Calculated properties

- Mg3Ir2Ag (space group P4/mmm): r2SCAN meta-GGA stiffness coefficient c$_{11}$ 177 GPa, stiffness coefficient c$_{12}$ 101 GPa, stiffness coefficient c$_{13}$ 83.5 GPa, stiffness coefficient c$_{33}$ 164 GPa, stiffness coefficient c$_{44}$ 72.7 GPa, stiffness coefficient c$_{66}$ 94.3 GPa
- glassy P$_{2}$O$_{5}$/SrO-doped SiO$_{2}$ (11.7 mol% P$_{2}$O$_{5}$ and 11.2 mol% SrO): r²SCAN+rVV10 (remark: a learned potential made the glass) volumetric mass density 2.542 g/cm³, modulus of elasticity 56.061 GPa, average coordination number of the cations 4.244, average nearest-neighbor bond length 1.747 Å, per-atom formation energy -2.854 eV/atom
- CsRb$_{2}$Au$_{3}$Bi$_{2}$ (space group R$\bar{3}$m, No. 166): MS0 formation energy per atom -0.42 eV/atom
- ScOsO$_{4}$ (space group P2$_{1}$2$_{1}$2, No. 18): r2SCAN meta-GGA ρ$_{calc}$ 7.35 g/cm³, E$_{hull}$ (compound itself excluded from the hull) 24 meV atom⁻¹, cohesive energy E$_{c}$ 6.16 eV/atom
- ScSnTe$_{3}$ (space group P2$_{1}$/m, No. 11): r²SCAN+rVV10 plasma energy 2.15 eV, RMS Fermi velocity 4.07 ×10⁵ m/s, figure of merit ρ$_{0λ}$ 45.5 ×10⁻¹⁶ Ω m², min. plasma freq. 1.53 eV, Drude plasma energy (maximum over directions) 2.48 eV, electrical resistivity times electron mean free path (ρ·λ) for transport along the best axis 34.1 ×10⁻¹⁶ Ω m²
- CuAu-type InGaAs$_{2}$, pair made of a Be dopant on a Ga site and an In-site vacancy, long-range-ordered alloy: HSE06 hybrid DFT (remark: Be_Ga–v_In can rearrange into a lower defect; shallow levels aren't counted) lowest stable charge state -2 e
- Y$_{3}$Rh$_{2}$Ge$_{4}$ (space group C2/m, No. 12): r2SCAN meta-GGA occupation n_4p per Ge atom 2.9, normalized first moment of the occupied Ge 4p projected density of states about E$_{F}$ -3.18 eV
- La4ZnAg2Ga (space group R3m), R3m order with 25% unlike pairs: PET-OMAD-S (machine-learned potential) energy measured from that of the R$\bar{3}$m ordering with an unlike-pair fraction of 100% -7.916 meV atom⁻¹
- TiIrCuIn (space group F-43m), +1.6% biaxial strain in the (111) plane, other dimensions held: r2SCAN meta-GGA electronic density of states near the Fermi level (within about 0.2 eV) 0.807 states/eV per atom, average Fermi velocity 3.072 10⁵ m/s, total energy per atom referenced to zero strain 9.077 meV atom⁻¹, mean in-plane stress (negative in compression) 5.821 GPa
- ZnCN$_{2}$ (space group I$\bar{4}$2d, No. 122): HSE06 hybrid DFT calculated band gap E$_{g}$ 4.90 eV; vs measured: band gap = 4.32 eV (indirect gap)
- Ca3YSe4 (space group Cmmm): r²SCAN+rVV10 daylight transmission at 10 nm thickness 93 %, width of the hyperbolic region 0.00 eV, mean interband ε″ (800–2500 nm) 0.67
- cubic BAs: mBJ photon energy at which the absorption coefficient reaches 10 μm⁻¹ 3.890 eV, R at 589 nm 26.32 %, 589 nm refractive index 3.107, optical extinction coefficient at a wavelength of 589 nm 0.000, 193 nm refractive index 2.520, optical extinction coefficient at a wavelength of 193 nm 3.838; vs measured: refractive index = 3.04 (at 908 nm, Fabry-Perot interference)
- PtCr$_{2}$Te$_{6}$ (space group P$\bar{3}$1m, No. 162): r²SCAN+rVV10 worst-axis ρ$_{0λ}$ 55.1 ×10⁻¹⁶ Ω m²
- Ca$_{2}$SiO$_{4}$(010)/cubic HfO$_{2}$(110): r²SCAN+rVV10 with HSE06 band edges VBO (Ca$_{2}$SiO$_{4}$ − HfO$_{2}$) -0.45 eV, CBO (Ca$_{2}$SiO$_{4}$ − HfO$_{2}$) 0.05 eV
- PbZnP$_{2}$O$_{7}$ (space group P2$_{1}$/c, No. 14): r2SCAN meta-GGA occupation n_6s per Pb atom 1.9, VBM-referenced center of mass of the occupied Pb 6s partial DOS -4.77 eV, occupation n_6p per Pb atom 0.8, VBM-referenced center of mass of the occupied Pb 6p partial DOS -3.75 eV, occupation n_3d per Zn atom 10, VBM-referenced center of mass of the occupied Zn 3d partial DOS -4.12 eV
- BaAgP (space group P6$_{3}$/mmc, No. 194): r²SCAN+rVV10 phonon free energy F$_{ph}$(50 K) 23 meV atom⁻¹, phonon free energy F$_{ph}$(100 K) 18 meV atom⁻¹, phonon free energy F$_{ph}$(200 K) -8 meV atom⁻¹, phonon free energy F$_{ph}$(298 K) -44 meV atom⁻¹, phonon free energy F$_{ph}$(600 K) -200 meV atom⁻¹, phonon free energy F$_{ph}$(1000 K) -466 meV atom⁻¹
- rock-salt MgO, C dopant on a Mg site: DD-RSH-CAM (remark: further charges may be stable) 0–0 transition energy for hole capture starting from charge state +1 4.54 eV, lattice reorganization energy λ (h⁺ capture, initial q = +1) 2.41 eV, vertical emission energy for radiative hole capture by the +1 state 2.13 eV, 300 K emission peak width (FWHM) for capture of a VBM hole by the +1 charge state 1.17 eV
- La$_{2}$Pt$_{4}$AgZn$_{3}$ (space group P$\bar{4}$m2, No. 115): r2SCAN meta-GGA PDOS(E$_{F}$) of lanthanum 5d orbitals per eV per atom of La 0.76, PDOS(E$_{F}$) of lanthanum 4f orbitals per eV per atom of La 0.081, PDOS(E$_{F}$) of platinum 5d orbitals per eV per atom of Pt 0.19, PDOS(E$_{F}$) of silver 4d orbitals per eV per atom of Ag 0.054, PDOS(E$_{F}$) of zinc 3d orbitals per eV per atom of Zn 0.011
- Pd$_{2}$Pt (space group I4/mmm, No. 139): r2SCAN meta-GGA average spin moment m$_{s}$ per Pd site including the moments it induces 0.36 μB, average spin moment m$_{s}$ per Pt site including the moments it induces 0.32 μB
- Ba$_{2}$SiTe$_{4}$ (space group P2$_{1}$/m, No. 11): diffusion Monte Carlo on cohesion (with LDA's fixed nodes) DMC cohesive energy 3.844 eV/atom
- SnGe$_{4}$O$_{9}$ (space group C2, No. 5): HSE06 hybrid DFT (remark: doubtful: it includes the strain energy of another functional's geometry) formation energy per atom -1.59 eV/atom
- FeNb$_{11}$O$_{12}$ (space group I4/mmm, No. 139), double counting: fixed, bands: r2scan, kelvin: 600: r²SCAN+DMFT at 600 K with a fixed double counting share of the density of states projected onto magnetic ions at the poorer gap edge in dynamical mean-field theory (0 if there is no gap or a wide band sets it) 0.00 %
- Ti4NiCu (space group P4/mmm): r2SCAN meta-GGA stiffness coefficient c$_{11}$ 231 GPa, stiffness coefficient c$_{12}$ 81.1 GPa, stiffness coefficient c$_{13}$ 120 GPa, stiffness coefficient c$_{33}$ 167 GPa, stiffness coefficient c$_{44}$ 83.5 GPa, stiffness coefficient c$_{66}$ 52.4 GPa
- YVFe$_{11}$ (space group Imm2, No. 44): r²SCAN + spin-orbit coupling m$_{orb}$(V) for M ∥ c -0.029 μB, V orbital moment for magnetization along the b axis -0.029 μB